Simulation summary

Task: estimate the r²SCAN result for the (11-20) surface of NdGd3Ge4O14 (R-3m) (remark: 4f levels left out).
Answer: surface ionization energy 5.74 eV

Task: estimate the r²SCAN result for Cu3Ag (Cmcm).
Answer: nearest neighbours (Cu–Cu) 2.50 Å and nearest neighbours (Cu–Ag) 2.60 Å

Task: estimate the r²SCAN+rVV10 result for Sr2ThS4 (Pbam).
Answer: volume 27.5 Å³/atom

Q: What does r²SCAN give for Sr2MnNi3Ge4 (P-4m2)?
A: The net magnetic moment is 0.34 μB/atom.

Q: What does r²SCAN+rVV10 give for Cs2TlRuI6 (R-3)?
A: The nearest neighbours (Ru–I) is 2.72 Å, the nearest neighbours (Tl–I) is 3.24 Å and the nearest neighbours (Cs–I) is 4.01 Å.

Task: estimate the HSE06 result for LiYO2 (Pnma).
Answer: calculated band gap 6.35 eV

Q: What does r²SCAN give for rutile-type SiO2?
A: The shear modulus is 226 GPa and the Young's modulus is 546 GPa.
Measurements on it find a shear modulus of 217 GPa (stishovite) and a Young's modulus of 531 GPa (ultrasonic sound velocities).

Q: What does r²SCAN give for Rb2Se2O7 (C2/c)?
A: The distance to the next valence band is 0.00 eV.

Q: What does HSE06 give for the C(O)–Sn(Ga) complex in β-Ga2O3 (remark: C_O–Sn_Ga(+5) may not be converged; C_O(+5) may not be converged)?
A: The binding energy (positive if they attract) (Fermi level at the host's own trapped hole's level) is -1.27 eV.

Q: What does r²SCAN give for Ni4AlSi2 (P21/m)?
A: The resistivity times mean free path along worst axis is 21.5 ×10⁻¹⁶ Ω m².

Task: estimate the r²SCAN+rVV10 result for LaSnTe3 (C2/m).
Answer: nearest neighbours (Te–Te) 2.82 Å, nearest neighbours (Sn–Te) 2.84 Å and nearest neighbours (La–Te) 3.21 Å

Q: What does r²SCAN give for AgInGa11 (C2/m)?
A: The plasma frequency is 6.61 eV, the rms Fermi velocity is 9.21 ×10⁵ m/s, the resistivity times mean free path is 11.1 ×10⁻¹⁶ Ω m², the lowest plasma frequency is 6.09 eV, the highest plasma frequency is 7.20 eV and the resistivity times mean free path along best axis is 9.58 ×10⁻¹⁶ Ω m².

Q: What does r²SCAN+SOC give for Ca2HfZrSbP3 (Pm) (+0.5% biaxial strain parallel to (001))?
A: The calculated band gap is 0.00 eV.

Q: What does r²SCAN give for Nb6RuZn (I4/mmm)?
A: The states at the Fermi level is 0.73 per eV per atom.

Q: What does r²SCAN give for BaN4 (Pnma)?
A: The density is 3.92 g/cm³, the energy above competing phases is 64 meV/atom, the cohesive energy is 4.59 eV/atom and the states at Fermi level is 0.36 per eV per atom.

Q: What does r²SCAN+rVV10 give for K2MnSnTe4 (I-42m)?
A: The hole mass (in the ab plane) is 1.2 m_e and the hole mass (along c) is 1.4 m_e.

Q: What does PBEsol give for fcc Cu?
A: The density of states within about 0.2 eV of the Fermi level is 0.299 states/eV per atom, the mean Fermi velocity is 10.86 10⁵ m/s, the Drude plasma energy (mean over directions) is 9.084 eV and the resistivity times mean free path, ρλ (mean over directions) is 6.513 10⁻¹⁶ Ω m².
In experiments on Cu (Fm-3m), the plasma energy is 8.88 eV (Drude fit to measured dielectric function).

Task: estimate the HSE06 result for BiAuS2 (P3m1).
Answer: calculated least direct gap 0.83 eV

Task: estimate the r²SCAN+rVV10 with HSE06 band edges result for the point defect S(i) in SbPS4 (P-1).
Answer: transition level above valence band (+2/+1) 0.70 eV, transition level below conduction band (+2/+1) 2.05 eV, transition level above valence band (+1/0) 0.72 eV, transition level below conduction band (+1/0) 2.03 eV, transition level above valence band (0/-2) 1.80 eV and transition level below conduction band (0/-2) 0.94 eV

Q: What does HSE06 give for K3CuF6 (P21/c)?
A: The calculated band gap is 4.37 eV.

Q: What does r²SCAN+rVV10 give for Se2Br (Pnma)?
A: The density is 4.89 g/cm³ and the cohesive energy is 2.34 eV/atom.

Q: What does r²SCAN+rVV10 give for SrIn2Bi2 (Cmcm)?
A: The field gradient Vzz (Sr) is 1.97 ×10²¹ V/m², the field gradient's asymmetry (Sr) is 0.35, the quadrupole coupling size (Sr) is 14.5 MHz and the highest NQR line (Sr) is 2.39 MHz.

Q: What does HSE06+SOC give for electrons in NbS3-I (P-1)?
A: The Seebeck coefficient at 900 K (doping 1e+18 per cm³) is -599 μV/K, the Seebeck coefficient at 900 K (doping 1e+19 per cm³) is -463 μV/K, the Seebeck coefficient at 900 K (doping 1e+20 per cm³) is -270 μV/K and the Seebeck coefficient at 900 K (doping 1e+21 per cm³) is -104 μV/K.

Q: What does BEEF-vdW give for the point defect Li(Cu) in MgCuO2 (Cmme) (site fraction 1/8)?
A: The density of states within about 0.4 eV of the Fermi level is 0.250 states/eV per atom.